Computed values

[PBE] NbSiAs in P4/nmm, -1% biaxial strain in the (001) plane: theoretical band gap = 0.00 eV; vs experiment: unstrained NbSiAs (P4/nmm): band gap = 0 eV (a metal, no gap)
[r2SCAN] KCdP in P63/mmc: theoretical band gap = 0.73 eV
[HSEsol] Ba2CuO2Br in R-3m: theoretical band gap = 3.80 eV
[HSE06@PBE] MoW3Se6Te2 in P3m1, trigonal, (0001) biaxial strain, ε = +0.75%: theoretical band gap = 0.97 eV
[G0W0 with spin-orbit coupling] BiAsO4 in P2_1/m, monoclinic: theoretical band gap = 5.13 eV
[B3LYP] cubic perovskite TiBaO3: theoretical band gap = 3.56 eV; vs experiment: band gap = 3.41 eV (thermal gap from high-temperature equilibrium conductivity (above 600 C), conductivity minimum vs PO2)
[HSE06] KCdScTe3 in R3m: theoretical band gap = 1.73 eV
[PBE0] rutile GeO2: theoretical band gap = 4.34 eV; vs experiment: band gap = 4.68 eV (rutile)
[r2SCAN] SnCs4SiP4 in I222, orthorhombic: theoretical band gap = 1.36 eV
[PBE+D3(BJ)] ZrNCl in R-3m, at 3 GPa: theoretical band gap = 1.72 eV; vs experiment: ZrNCl (R-3m) at ambient pressure: band gap = 2.5 eV
[LDA] ScAlN2 in R-3m, -0.8% biaxial strain in the (0001) plane: theoretical band gap = 0.64 eV
[LDA (VWN)] Zn5S3SeTe in Imm2, orthorhombic: theoretical band gap = 0.92 eV
[HSE06] AuNaI2 in R-3m, rhombohedral: theoretical band gap = 3.73 eV
[DD-r2SCANH with spin-orbit coupling] Cs2CaTe2O6 in R-3m, rhombohedral: theoretical band gap = 6.41 eV
[HSE06@PBE] CdZnS2 in P-4m2, at 1 GPa: theoretical band gap = 2.56 eV
[r2SCAN] Tl9Tb in Cmmm, orthorhombic (remark: 4f levels left out): theoretical band gap = 0.00 eV
[PBEsol] Al2Ni4MoNb in P4/mmm, tetragonal: theoretical band gap = 0.00 eV
[PBEsol] AlBP2 in P3m1, trigonal: theoretical band gap = 0.29 eV
[PBEsol] hexagonal ZnS, under an applied pressure of 7.5 GPa: theoretical band gap = 2.51 eV; vs experiment: ZnS (2H, P63mc) at ambient pressure: band gap = 3.91 eV (2 K, gap at Gamma)
[PBEsol] BN in F-43m: theoretical band gap = 4.30 eV; vs experiment: band gap = 6.0 eV (cubic, uncertainty 0.5 eV, X-ray emission spectra)
[WC] ordered In0.5Ga0.5N in P-4m2, tetragonal: theoretical band gap = 0.31 eV; vs experiment: In0.5Ga0.5N (alloy, wurtzite, P63mc): band gap = 1.75 eV (film, 295 K, optical absorption)
[HSE06] MoV2O8 in Cm, monoclinic: theoretical band gap = 2.35 eV
[HSE06] Cs2LiScBr6 in P63mc: theoretical band gap = 4.43 eV
[HSE06] BiLaSb2O8 in C2, monoclinic: theoretical band gap = 4.49 eV
[GW (G₀W₀@PBE)] B3 AlP, +2% (001) biaxial strain, out-of-plane dimension fixed: theoretical band gap = 2.26 eV; vs experiment: unstrained AlP (F-43m): band gap = 2.5 eV
[HSE06] TaHg3OF5 in P1, triclinic: theoretical band gap = 3.14 eV
[HSE06@PBE] Zn2Na2O3 in P2_1/c, monoclinic, (100) biaxial strain, ε = -1.2%: theoretical band gap = 2.84 eV
[DD-r2SCANH] SiB6O11 in C2, monoclinic: theoretical band gap = 12.19 eV
[r2SCAN] TlSe in Pm-3m, cubic: theoretical band gap = 0.00 eV; vs experiment: TlSe (tetragonal, I4/mcm): band gap = 0.75 eV
[HSE06] Li3ScCl6 in C2/m: theoretical band gap = 5.44 eV
[HSE06] BaMg2Sb2 in P-3m1: theoretical band gap = 1.36 eV
[GW (G₀W₀@PBE)] ZnCa2N2 in I4/mmm, tetragonal, under an applied pressure of 8 GPa: theoretical band gap = 1.29 eV; vs experiment: ZnCa2N2 (crystalline ZnCa2N2, I4/mmm) at ambient pressure: band gap = 1.6 eV (powder)